Simulation summary

When a (10-10) slab of Hf2Si (about 12 Å thick, with Zr for the outermost Hf) is calculated with HSE06, the calculated Eg is 0.00 eV. When AuCd-type MoIr is calculated with r2SCAN, the calculated Eg is 0.00 eV. In experiments on it, the band gap is 0 eV (a metal, no gap). We ran HSE06 on AgPbPuO5 [No. 15] and found that its calculated Eg is 2.04 eV. When Mn4Zn3GaGe4 [No. 38] is calculated with PBEsol, the calculated Eg is 0.00 eV. When La2SSeH2 [No. 164] is calculated with optPBE-vdW, the calculated Eg is 2.20 eV. When ordered Si0.5Sn0.5 [No. 82] (+1.6% biaxial strain in the (001) plane) is calculated with evGW@r2SCAN, the calculated Eg is 0.81 eV. We ran HSE06 on kesterite-type Cu2ZnGeTe4 (at 4.5 GPa) and found that its calculated Eg is 0.64 eV. We ran HSE06 on C15H19ClO3 [No. 2] and found that its calculated Eg is 4.47 eV. We ran TASK on YbPdPtPb [No. 123] (3 + 3 superlattice) (remark: 4f levels left out) and found that its calculated Eg is 0.00 eV. We ran HSE06 on RbCd7Tl3In3Sb13 [No. 160] and found that its calculated Eg is 0.76 eV. When Ba6O5Se [C2/m] is calculated with HSE06, the calculated Eg is 3.24 eV. When BaP2O6 [No. 15] is calculated with r2SCAN0, the calculated Eg is 8.31 eV. We ran r2SCAN on Pd3Pt7 [No. 12] and found that its calculated Eg is 0.00 eV. We ran HSE06 on rock-salt ScN [Fm-3m] and found that its calculated Eg is 0.92 eV. As measured, it has a band gap of 0.9 eV. We ran HSE06 on Ba2C3 [No. 12] and found that its calculated Eg is 1.10 eV. When Ca4ZrN4 [No. 2] is calculated with r2SCAN, the calculated Eg is 1.63 eV. We ran HSE06 on Pd5ZnSe [No. 123] and found that its calculated Eg is 0.00 eV. When LaNiSi [No. 198] is calculated with r2SCAN, the calculated Eg is 0.00 eV. In the lab, LaNiSi (I41md) shows a band gap of 0 eV (a metal, no gap). We ran HSE06 on CaAg2Se2 [No. 164] and found that its calculated Eg is 1.52 eV. When W2HfS5Te [No. 8] is calculated with rev-vdW-DF2, the calculated Eg is 0.21 eV. We ran HSE06 on Cr5N6 [No. 193] and found that its calculated Eg is 0.23 eV. We ran HSE06 on Ag14Mg2Te9 [No. 2] and found that its calculated Eg is 0.65 eV. When NiMn2O4 [No. 74] is calculated with GW (G0W0 from r2SCAN), the calculated Eg is 1.07 eV. When Sr2SbCl [I41/amd] is calculated with DD-RSH-CAM with spin-orbit coupling, the calculated Eg is 1.82 eV. We ran r2SCAN on Ca7ZnTa32O88 [No. 5] and found that its calculated Eg is 3.94 eV. When SrMgSi [No. 62] is calculated with GW (G0W0 from HSE06), the calculated Eg is 0.49 eV. When LiSr2TcO6 [No. 14] is calculated with HSE06, the calculated Eg is 2.31 eV. We ran RS-DDH on NaAlSiO4 [No. 82] and found that its calculated Eg is 9.00 eV. When orthorhombic ZnGeN2 (+2% uniaxial strain along [001]) is calculated with HSE06, the calculated Eg is 3.08 eV. In the lab, unstrained ZnGeN2 (beta-NaFeO2-type orthorhombic, Pna21) shows a band gap of 3.4 eV (powder, UV-vis diffuse reflectance). We ran MGGAC on InTeCl [No. 12] (remark: doubtful: the cells may differ in a second way, such as a distortion that only some of them made, so their differences needn't come from the stated change) and found that its calculated Eg is 2.11 eV. We ran r2SCAN on Rh6Ge2Si [No. 189] and found that its calculated Eg is 0.00 eV. When Ba3Ti3O6(BO3)2 [No. 189] is calculated with r2SCAN, the calculated Eg is 2.64 eV.